Calculated properties

According to r²SCAN, CaPtBi [F-43m, cubic] has a ΔE_f of -0.84 eV atom⁻¹. According to r²SCAN, NaLiOs2O6 [P-62c, hexagonal] has a ΔE_f of -1.44 eV atom⁻¹. At the r2SCAN+U level, FeClF2 [C222_1, orthorhombic] shows a ΔE_f of -2.04 eV atom⁻¹. According to r²SCAN, TiAl3-type NbGa3 has a ΔE_f of -0.35 eV atom⁻¹. At the r2SCAN+rVV10 level, Li2PtH6 [Fm-3m, cubic] shows a ΔE_f of -0.42 eV atom⁻¹. According to r²SCAN, NaReN2 [R3m] has a ΔE_f of -0.48 eV atom⁻¹. According to r²SCAN, beta-cristobalite SiO2 [I-42d, tetragonal] has a ΔE_f of -3.05 eV atom⁻¹. Experiment gives SiO2 (alpha quartz, P3121) a formation enthalpy of -910.94 kJ/mol. At the r²SCAN level, Mo2In7C [P-3m1] shows a ΔE_f of 0.03 eV atom⁻¹. At the RPBE level, HgZnSeTe [Pmm2, orthorhombic] (remark: doubtful: it includes the strain energy of another functional's geometry) shows a ΔE_f of -0.25 eV atom⁻¹. According to r2SCANh, Sr5Lu8O17 [C2/m, monoclinic] has a ΔE_f of -3.58 eV atom⁻¹. At the PBE level, PtRu2Ni [P-6m2, hexagonal] shows a ΔE_f of 0.15 eV atom⁻¹. According to r²SCAN, ordered Hf0.5Ti0.5B [P4/mmm, tetragonal] has a ΔE_f of -0.38 eV atom⁻¹. According to r²SCAN, LaGa2 [P6/mmm, hexagonal] has a ΔE_f of -0.82 eV atom⁻¹. Experiment gives it a formation enthalpy of -207 kJ/mol, or -0.7151 eV/atom (298.15 K, liquid gallium solution calorimetry). According to r2SCAN+rVV10, CdP2 [Pna21] has a ΔE_f of -0.18 eV atom⁻¹. At the HSE06 level, rutile MnF2 [P4_2/mnm, tetragonal] shows a ΔE_f of -2.92 eV atom⁻¹. When it is measured, the formation enthalpy is -189 kcal/mol (single crystal, 298 K). At the PBE level, K3TaSe4 [P-43m, cubic] shows a ΔE_f of -1.10 eV atom⁻¹. According to PBE, KMnCl4 [R-3, rhombohedral] has a ΔE_f of -1.36 eV atom⁻¹. At the r2SCAN+U level, MnCl2 [I-42d, tetragonal] shows a ΔE_f of -1.56 eV atom⁻¹. In the lab, MnCl2 (scacchite, R-3m) shows a formation enthalpy of -481.3 kJ/mol (298.15 K). At the r2SCAN+rVV10 level, K6HCl3 [R3m] shows a ΔE_f of -1.40 eV atom⁻¹. According to r²SCAN, NbWS4 [P-6m2, hexagonal] (remark: doubtful: it includes the strain energy of another functional's geometry) has a ΔE_f of -1.00 eV atom⁻¹. At the r²SCAN level, RbY3S4 [R-3m] shows a ΔE_f of -2.20 eV atom⁻¹. According to r²SCAN, Cs2ZnF4 [I4/mmm, tetragonal] has a ΔE_f of -2.84 eV atom⁻¹. According to r2SCAN+rVV10, BaPd2P2 [I4/mmm, tetragonal] has a ΔE_f of -0.84 eV atom⁻¹. At the r²SCAN level, AgNbMoO6 [P2_1, monoclinic] shows a ΔE_f of -2.08 eV atom⁻¹. According to r²SCAN, PtIrO4 [Cmmm, orthorhombic] has a ΔE_f of -0.76 eV atom⁻¹. At the r²SCAN level, SiP3 [Im-3, cubic] shows a ΔE_f of 0.12 eV atom⁻¹. According to r2SCAN+rVV10, MnTi2O4F3 [Pmmm, orthorhombic] has a ΔE_f of -3.12 eV atom⁻¹. At the SCAN level, ordered Sc0.5Ga0.5N [R-3m, rhombohedral] shows a ΔE_f of -1.16 eV atom⁻¹. At the PBE level, AgGaSeS [Pna2_1, orthorhombic] shows a ΔE_f of -0.48 eV atom⁻¹. At the r²SCAN level, PtSbSe [P213] shows a ΔE_f of -0.47 eV atom⁻¹. At the PET-OMAD-S (machine-learned potential) level, Sc3PtAu2 [P-3m1, trigonal] shows a ΔE_f of -0.95 eV atom⁻¹. According to r²SCAN, Mo3B [Cmcm] has a ΔE_f of -0.18 eV atom⁻¹.